compound, symmetry, system, method, remark, result, observed
Br6 In1 Ni1 V1, No. 149, -, PBEsol, not the ground state, lowest zone-center optical phonon frequency (negative if imaginary) 44.56 cm-1, -
Ga1 In4 P2 Sb3, No. 160, in the In4GaAs2Sb3 lattice, r2SCAN, -, lowest zone-center optical phonon frequency (negative if imaginary) 29.44 cm-1, -
Ag1 Sc1 Se4 Si1, No. 82, -, PBEsol, -, lowest zone-center optical phonon frequency (negative if imaginary) 41.18 cm-1; average ε∞ 8.227; long-wavelength refractive index n∞ averaged over polarisation directions 2.868, -
Ag1 Ga1 Pd1 Pt1, No. 139, (001) plane strained biaxially by -1%, PBEsol, -, lowest zone-center optical phonon frequency (negative if imaginary) 82.19 cm-1, -
Ir1 N1 V3, No. 221, -, HSE06, -, lowest zone-center optical phonon frequency (negative if imaginary) 126.4 cm-1, -
Ba1 Ca1 F2, No. 166, uniaxial [11-20] strain of -0.8%, r2SCAN, -, lowest zone-center optical phonon frequency (negative if imaginary) 108.9 cm-1, -
Cu1 Hf1 Nb1, No. 129, -, PET-OMat-S (machine-learned potential), -, lowest zone-center optical phonon frequency (negative if imaginary) 58.03 cm-1, -
ScTiN, P-6m2, -, HSE06, -, lowest zone-center optical phonon frequency (negative if imaginary) 102.0 cm-1, -
Bi1 Br1 Ca1 S2, No. 12, (010) plane strained biaxially by +3%, r2SCAN, -, lowest zone-center optical phonon frequency (negative if imaginary) 31.94 cm-1; average ε∞ 5.310; long-wavelength refractive index n∞ averaged over polarisation directions 2.304, -
Se1 Te1 Zn2, No. 156, -, PET-MAD-S 1.6+D3(BJ) (machine-learned potential), -, lowest zone-center optical phonon frequency (negative if imaginary) 29.64 cm-1, -
Cu4 Pt1 Sr1, No. 187, -, PBEsol, -, lowest zone-center optical phonon frequency (negative if imaginary) 78.08 cm-1; basal-plane ρe-ph at 300 K 9.829 μΩ·cm; phonon resistivity ρph parallel to c at T = 300 K 8.660 μΩ·cm; λe-ph 0.150; electronic MFP λe (T = 300 K) 20.94 nm, -
Ni1 Te1, No. 166, uniaxial [1-100] strain of +2%, r²SCAN+D3(BJ), -, lowest zone-center optical phonon frequency (negative if imaginary) 79.48 cm-1, -
Hf2 In3 Mg6 Zr1, No. 12, at p = 6 GPa, r2SCAN, -, lowest zone-center optical phonon frequency (negative if imaginary) 83.19 cm-1, -
In1 S2 Sc1, No. 166, -, HSE06, -, lowest zone-center optical phonon frequency (negative if imaginary) 46.21 cm-1, -
Sc2Te2S, R-3m, -, HSE06+D3(BJ), -, lowest zone-center optical phonon frequency (negative if imaginary) 64.27 cm-1, -
Ag1 Ga1 Te2, No. 160, in the AgInTe2 lattice, r2SCAN, -, lowest zone-center optical phonon frequency (negative if imaginary) 36.38 cm-1, -
Ir1 Mg1 Zn2, No. 123, -, HSE06, -, lowest zone-center optical phonon frequency (negative if imaginary) 121.7 cm-1, -
moganite (SiO2), -, -, PBEsol, -, lowest zone-center optical phonon frequency (negative if imaginary) 57.24 cm-1; average ε∞ 2.464; long-wavelength refractive index n∞ averaged over polarisation directions 1.570, "SiO2 (amorphous): electronic permittivity = 2.25; SiO2 (quartz, P3121): refractive index = 1.553 (at 589.3 nm, 293 K)"
Au2 Nb1, No. 139, -, PBEsol, -, lowest zone-center optical phonon frequency (negative if imaginary) 134.2 cm-1, -
C1 Ge6 Si1, No. 160, uniaxial [0001] strain of -0.5%, MACE-MPA-0 (machine-learned potential), -, lowest zone-center optical phonon frequency (negative if imaginary) 48.40 cm-1, -
gamma-Ge3N4, Fd-3m, "+3% uniaxial strain along [111], other dimensions held", PBEsol, -, lowest zone-center optical phonon frequency (negative if imaginary) 139.2 cm-1; average ε∞ 7.260; long-wavelength refractive index n∞ averaged over polarisation directions 2.694; ne − no 0.057, unstrained Ge3N4 (Fd-3m): refractive index = 2.4 (Brillouin scattering combined with laser ultrasonics)
Cd1 Se2 Zn1, No. 31, -, PBEsol, -, "lowest zone-center optical phonon frequency (negative if imaginary) 33.74 cm-1; lattice thermal conductivity at 300 K, averaged over x, y and z 5.108 W/(m·K); directionally averaged lattice thermal conductivity at 300 K without isotope scattering 5.200 W/(m·K)", -
FePt2Ni, P4/mmm, "+1% biaxial strain in the (001) plane, other dimensions held", PET-OMat-S (machine-learned potential), -, lowest zone-center optical phonon frequency (negative if imaginary) 92.66 cm-1, -
As1 Ca2 P1 S6, No. 146, (0001) plane strained biaxially by +1%, MACE-MPA-0+D3(BJ) (machine-learned potential), -, lowest zone-center optical phonon frequency (negative if imaginary) 58.32 cm-1, -